{"formula": "Rb3CeAc2Te6", "sg": "C2/m", "xc": "HSE06", "calculated least direct gap [eV]": 2.73}
{"formula": "CaMg3GeN4", "sg": "Cm", "xc": "HSE06", "calculated least direct gap [eV]": 2.34, "calculated band gap with spin-orbit coupling [eV]": 2.32}
{"formula": "V3Si2O8", "sg": "Pc", "xc": "HSE06", "calculated least direct gap [eV]": 1.70}
{"formula": "Ca4GdO(BO3)3", "sg": "Cm", "xc": "HSE06", "calculated least direct gap [eV]": 6.12}
{"formula": "Rb2TbErTe4", "sg": "P2/m", "xc": "HSE06", "remark": "4f levels left out", "calculated least direct gap [eV]": 1.94}
{"formula": "Cs2MgO2", "sg": "Ibam", "xc": "HSE06", "calculated least direct gap [eV]": 3.95, "calculated band gap with spin-orbit coupling [eV]": 3.50}
{"formula": "TiO2", "sg": "P3121", "xc": "HSE06", "calculated least direct gap [eV]": 5.24, "calculated band gap with spin-orbit coupling [eV]": 5.23, "experimental value": "TiO2 (anatase, I41/amd): smallest direct gap = 3.5 eV; TiO2 (phase not stated): band gap = 3.2 eV (pure)"}
{"formula": "MgGaF5", "sg": "C2221", "xc": "r²SCAN", "calculated least direct gap [eV]": 6.93}
{"formula": "NaMgSb", "sg": "F-43m", "xc": "HSE06", "calculated least direct gap [eV]": 1.78}
{"formula": "Ca4Bi2O9", "sg": "P-3c1", "xc": "HSE06", "calculated least direct gap [eV]": 3.21}
{"formula": "Sr4PSe2Cl", "sg": "I4/mmm", "xc": "r2SCAN+rVV10", "calculated least direct gap [eV]": 1.58}
{"formula": "YBiCl6", "sg": "C2", "xc": "HSE06", "calculated least direct gap [eV]": 5.09, "calculated band gap with spin-orbit coupling [eV]": 3.84, "calculated least direct gap with spin-orbit coupling [eV]": 3.92}
{"formula": "FePO4", "sg": "P-1", "xc": "HSE06", "calculated least direct gap [eV]": 4.15}
{"formula": "C13H18N2O2S", "sg": "P-1", "xc": "HSE06", "calculated least direct gap [eV]": 4.63, "calculated band gap with spin-orbit coupling [eV]": 4.63}
{"formula": "Hf2CoRhBi2", "sg": "Pm", "xc": "HSE06", "calculated least direct gap [eV]": 1.07, "calculated band gap with spin-orbit coupling [eV]": 0.90, "calculated least direct gap with spin-orbit coupling [eV]": 1.02}
{"formula": "Li4PbNiO6", "sg": "C2", "xc": "r2SCAN+U", "calculated least direct gap [eV]": 2.10, "calculated band gap with spin-orbit coupling [eV]": 1.78, "calculated least direct gap with spin-orbit coupling [eV]": 2.07}
{"formula": "CaPt(BO3)2", "sg": "R-3", "xc": "HSE06", "calculated least direct gap [eV]": 4.27, "calculated band gap with spin-orbit coupling [eV]": 4.09, "calculated least direct gap with spin-orbit coupling [eV]": 4.25}
{"formula": "C2H3InO5", "sg": "I-42d", "xc": "r2SCAN+rVV10", "calculated least direct gap [eV]": 5.11}
{"formula": "C19H15BrO3", "sg": "P-1", "xc": "HSE06", "calculated least direct gap [eV]": 3.06, "calculated band gap with spin-orbit coupling [eV]": 3.02}
{"formula": "C8H10N2O3", "sg": "Cc", "xc": "HSE06", "calculated least direct gap [eV]": 3.60, "calculated band gap with spin-orbit coupling [eV]": 3.60}
{"formula": "K2TlLaBr6", "sg": "R3", "xc": "HSE06", "calculated least direct gap [eV]": 4.89, "calculated band gap with spin-orbit coupling [eV]": 4.48, "calculated least direct gap with spin-orbit coupling [eV]": 4.54}
{"formula": "MgTe2O5", "sg": "Pbcn", "xc": "GW (G0W0 from r2SCAN)", "calculated least direct gap [eV]": 4.09, "quasiparticle weight at valence top": 0.79, "quasiparticle weight at conduction bottom": 0.81, "calculated band gap with spin-orbit coupling [eV]": 4.04, "calculated least direct gap with spin-orbit coupling [eV]": 4.04}
{"formula": "Hg2TcBr8", "sg": "C2/m", "xc": "HSE06", "calculated least direct gap [eV]": 2.17}
{"formula": "AlSnPO6", "sg": "P312", "xc": "HSEsol", "calculated least direct gap [eV]": 4.71, "density [g/cm³]": 5.61, "energy above competing phases [meV/atom]": 160}
{"formula": "RbNaCu2I4", "sg": "I222", "xc": "HSE06", "calculated least direct gap [eV]": 4.09, "calculated band gap with spin-orbit coupling [eV]": 3.58, "calculated least direct gap with spin-orbit coupling [eV]": 3.90}
{"formula": "C13H12CuN2O8", "sg": "P-1", "xc": "HSE06", "calculated least direct gap [eV]": 3.86}
{"formula": "ZrTi2O6", "sg": "Cm", "xc": "GW (G0W0 from r2SCAN)", "calculated least direct gap [eV]": 4.95, "quasiparticle weight at valence top": 0.75, "quasiparticle weight at conduction bottom": 0.74, "calculated band gap with spin-orbit coupling [eV]": 4.95, "calculated least direct gap with spin-orbit coupling [eV]": 4.95}
{"formula": "CsTl2CuCl5", "sg": "I422", "xc": "r2SCAN+U+rVV10", "calculated least direct gap [eV]": 0.38, "calculated band gap with spin-orbit coupling [eV]": 0.37}
{"formula": "MgZn4O5", "sg": "P3m1", "xc": "HSE06", "calculated least direct gap [eV]": 2.72, "experimental value": "Zn0.8Mg0.2O (alloy, Fm-3m): smallest direct gap = 4.73 eV (film, abstract says band gap)"}
{"formula": "RbTbSe2", "sg": "R-3m", "xc": "PBE0", "remark": "4f levels left out", "calculated least direct gap [eV]": 4.23}
{"formula": "CaSn(CO3)2", "sg": "P21", "xc": "r²SCAN", "calculated least direct gap [eV]": 4.56}
{"formula": "MgSnO2F2", "sg": "Pmma", "xc": "HSE06", "calculated least direct gap [eV]": 3.47}